Calculated properties

Q: What does r2SCAN+rVV10 give for tantalum diantimonide (001) (C2/m) on a molybdenum mononitride (10-10) (P6$_{3}$mc) substrate?
A: The work of separation is 3.20 J m⁻², the shortest nearest-neighbour distance across the interface is 2.01 Å and the CPD is -0.53 eV.

Q: What does DFT-r2SCAN give for the point defect $\mathrm{Co_{Cu}}$ in delafossite YCuO$_{2}$ (R-3m, rhombohedral) (1 of 7 replaced)?
A: The total magnetic moment per cell is 2 Bohr magnetons and the largest local spin magnetic moment μ$_{spin}$ is 1.854 Bohr magnetons.

Q: What does DFT-HSE06 give for In$_{3}$Al$_{2}$P$_{4}$Sb (R3m, rhombohedral)?
A: The formation energy is -0.37 eV per atom.

Task: estimate the r2SCAN+rVV10 result for Ba$_{4}$PN (P2/m, monoclinic).
Answer: energy above hull (E$_{hull}$) 81 meV atom⁻¹, cohesive energy of the solid 3.64 eV per atom and ρ$_{calc}$ 3.92 g/cm³

Q: What does DFT-r2SCAN give for Zr$_{4}$C$_{2}$SbTe (P-6m2, hexagonal)?
A: The calculated electronic band gap E$_{g}$ with SOC included is 0.00 eV.

Task: estimate the DFT-HSE06 result for Ge substituting for P (site 2 of 2) in Na2CaP2O7 (P-1) (1 in 8).
Answer: calculated maximum bandgap in the neighbourhood of the Fermi energy 4.226 eV, calculated HOMO-LUMO energy gap ΔE$_{HL}$ 2.263 eV, total magnetic moment per cell 1 Bohr magnetons and largest local spin magnetic moment μ$_{spin}$ 0.777 Bohr magnetons

Task: estimate the PET-OMat-S (machine-learned potential) result for FeB-type hafnium monosilicide (Pnma, orthorhombic).
Answer: formation energy -0.81 eV per atom
As measured, it has a formation enthalpy of -142.26 kJ/mol.

Q: What does DFT-r2SCAN give for Y4Ni3Ir (Pmm2)?
A: The ρ$_{calc}$ is 7.33 g/cm³, the formation energy with respect to competing phases is 17 meV atom⁻¹, the cohesive energy of the solid is 5.20 eV per atom and the DOS at the Fermi level is 0.70 per eV per atom.

Task: estimate the DFT-HSE06 result for AgS (P6$_{3}$/mmc, hexagonal).
Answer: calculated energy gap 0.00 eV

Q: What does optB86b-vdW give for ZrSe$_{5}$ (Cmcm, orthorhombic)?
A: The barrier height for layer gliding is 3.25 meV/Å² and the sliding energy barrier (higher value if there are two interlayer gaps) is 3.25 meV/Å².

Task: estimate the r2SCAN with HSE06 band edges result for interstitial H in Lu(SeO3)F (P21/m).
Answer: (+/0) defect level above the top of the valence band 2.78 eV, (+/0) defect level below the bottom of the conduction band 2.63 eV, (0/-) defect level above the top of the valence band 3.16 eV and (0/-) defect level below the bottom of the conduction band 2.25 eV

Task: estimate the DFT-r2SCAN result for Sc$_{2}$Ru$_{3}$Ga$_{2}$ (C2/m, monoclinic).
Answer: free-carrier plasma frequency 2.43 eV, square root of the mean-square Fermi velocity 3.61 ×10⁵ m/s, ρ$_{0λ}$ product 32.7 ×10⁻¹⁶ Ω m², lowest Drude plasma frequency 2.22 eV, maximum plasma energy ħω_p 2.66 eV and product of resistivity and electron mean free path along the most favourable axis 29.2 ×10⁻¹⁶ Ω m²

Q: What does DFT-r2SCAN give for Ca$_{3}$Al$_{4}$Si$_{6}$ (P-3m1, trigonal)?
A: The per-atom electron population of the occupied Al(3p) states is 2.0, the occupied Al 3p band centre relative to E$_{F}$ is -4.61 eV, the per-atom electron population of the occupied Si(3p) states is 3.4 and the occupied Si 3p band centre relative to E$_{F}$ is -2.98 eV.

Task: estimate the r2SCAN with HSE06 band edges result for the point defect $\mathrm{Zr_{Y}}$ in Y$_{4}$Zr$_{3}$O$_{12}$ (P-1, triclinic) (atomic position 2i: 0.39, 0.7, 0.87) (remark: further charges may be stable).
Answer: (+/0) defect level above the top of the valence band 5.02 eV, (+/0) defect level below the bottom of the conduction band 0.81 eV, (0/2-) defect level above the top of the valence band 5.25 eV, (0/2-) defect level below the bottom of the conduction band 0.58 eV, (2-/3-) defect level above the top of the valence band 5.32 eV and (2-/3-) defect level below the bottom of the conduction band 0.50 eV

Task: estimate the DFT-r2SCAN result for Ba$_{6}$RhPt$_{2}$Au (R3, rhombohedral).
Answer: net magnetization 0.03 μB/atom

Q: What does DFT-HSE06 give for C25H28N2O12S2 (P1)?
A: The calculated min. direct gap is 3.46 eV and the calculated electronic band gap E$_{g}$ with SOC included is 3.43 eV.

Task: estimate the r2SCAN+rVV10 with HSE06 band edges result for the point defect $\mathrm{Va_{Zr}}$ in ZrOTe (P4/nmm, tetragonal) (Δμ at the growth limit of lowest defect ΔH$_{f}$).
Answer: defect formation energy ΔH$_{D}$,q (q = -4, E$_{F}$ = E$_{V}$) 5.09 eV

Task: estimate the DFT-r2SCAN result for Mg$_{2}$NiGe$_{2}$ (C2/m, monoclinic).
Answer: rigidity modulus 35 GPa and Young's modulus (Y) 93 GPa

Task: estimate the DFT-r2SCAN result for PuRuGaH$_{2}$ (Cmcm, orthorhombic).
Answer: density of states at the Fermi energy 0.51 per eV per atom

Task: estimate the optPBE-vdW result for M-type lutetium orthotantalate (C2/c, monoclinic) (uniaxial strain ε = -1.5% along [001]).
Answer: atomic volume 12.2 A^3/atom
In the lab, unstrained LuTaO4 (P2/c) shows a volume of 11.92 Å³/atom (diffraction).

Q: What does DFT-r2SCAN give for NaCu2(SeO4)2(OH)2 (C2/m)?
A: The mass-specific isochoric heat capacity at 298 K is 0.615 J/(g K).

Q: What does r2SCAN+SOC give for Hg2GeSiAs4 (I-4) (remark: The undoped crystal's own electrons and holes change the coefficient by 10 μV/K or more up to 10¹⁹ per cm³ at 300 K, up to 10¹⁹ at 600 K and up to 10²⁰ at 900 K, and the second set's often at heavier doping and lower temperature too. Those values, of which some even have their sign reversed, hang on the gap, and on giving electrons and holes the same relaxation time. r2SCAN usually makes a gap too narrow)?
A: The ratio of electrical conductivity to relaxation time at 300 K without doping is 0.52 ×10¹⁸ per Ω m s, the ratio of electrical conductivity to relaxation time at 600 K without doping is 1.5 ×10¹⁸ per Ω m s and the ratio of electrical conductivity to relaxation time at 900 K without doping is 2.8 ×10¹⁸ per Ω m s.

Q: What does DFT-HSE06 give for KAg$_{2}$F$_{4}$ (C2/c, monoclinic)?
A: The calculated energy gap is 1.71 eV.

Task: estimate the DFT-r2SCAN result for MnIn4SnS8 (R3m).
Answer: stiffness coefficient c$_{11}$ 105 GPa, stiffness coefficient c$_{12}$ 45.6 GPa, stiffness coefficient c$_{13}$ 40.8 GPa, stiffness coefficient c$_{33}$ 84.5 GPa, stiffness coefficient c$_{44}$ 18.9 GPa and stiffness coefficient c$_{14}$ 5.9 GPa

Q: What does DFT-r2SCAN give for Cu2HgGeTeS3 (Cm)?
A: The energy above hull (E$_{hull}$) is 73 meV atom⁻¹, the cohesive energy of the solid is 3.20 eV per atom, the ρ$_{calc}$ is 5.91 g/cm³ and the DFT+SOC formation energy is -0.293 eV per atom.

Task: estimate the DFT-r2SCAN result for MgCdSnO4 (Imma).
Answer: energy above hull (E$_{hull}$) 0.0 meV atom⁻¹, cohesive energy of the solid 4.52 eV per atom, ρ$_{calc}$ 5.98 g/cm³ and DFT+SOC formation energy -2.031 eV per atom

Q: What does r2SCAN+rVV10 give for Rb$_{4}$AgBr$_{3}$ (Cmmm, orthorhombic)?
A: The EFG V$_{zz}$ (Ag) is -0.58 ×10²¹ V/m² and the asymmetry parameter of the electric field gradient at Ag is 0.49.

Task: estimate the r2SCAN+SOC result for CB electrons in indium orthotantalate (InTaO$_{4}$) (Cmmm, orthorhombic).
Answer: thermoelectric power at 600 K and a carrier density of 1e+18 cm⁻³ -572 uV/K, thermoelectric power at 600 K and a carrier density of 1e+19 cm⁻³ -375 uV/K, thermoelectric power at 600 K and a carrier density of 1e+20 cm⁻³ -193 uV/K and thermoelectric power at 600 K and a carrier density of 1e+21 cm⁻³ -86 uV/K

Q: What does DFT-r2SCAN give for Ti$_{5}$V$_{8}$ (R-3m, rhombohedral)?
A: The N_3d(E$_{F}$) of Ti in states/(eV·Ti atom) is 1.21 and the N_3d(E$_{F}$) of V in states/(eV·V atom) is 1.14.

Q: What does r2SCAN+rVV10 give for C4H5N3 (Cmc21)?
A: The calculated energy gap is 4.78 eV.

Q: What does r2SCAN+SOC give for CB electrons in low albite (NaAlSi$_{3}$O$_{8}$)?
A: The thermoelectric power at 900 K and a carrier density of 1e+18 cm⁻³ is -545 uV/K, the thermoelectric power at 900 K and a carrier density of 1e+19 cm⁻³ is -348 uV/K and the thermoelectric power at 900 K and a carrier density of 1e+20 cm⁻³ is -164 uV/K.

Task: estimate the DFT-HSE06 result for LiFePO4 (Pnma).
Answer: maximum magnitude of the atomic-sphere moment μ(Fe) 3.50 Bohr magnetons
In experiments on it, the ordered moment is 4.09 μB (olivine, orthorhombic, for Fe, quoted from earlier work).